Experiments find that BaSe (rock-salt, Fm-3m, Z = 4) has a cell volume of 290.1 Å³.

Experiment gives YB6 (CaB6 type, Pm-3m, Z = 1, single crystal, X-ray diffraction) a cell volume of 69.02 Å³.

Experiments find that Na2UF8 (I4/mmm, 22 atoms per cell, single crystal, X-ray diffraction) has a cell volume of 311.1 Å³.

Experiment gives C10H8ClNO2Zn (P-1, Z = 2, 100 K, diffraction) a cell volume of 500.3 Å³.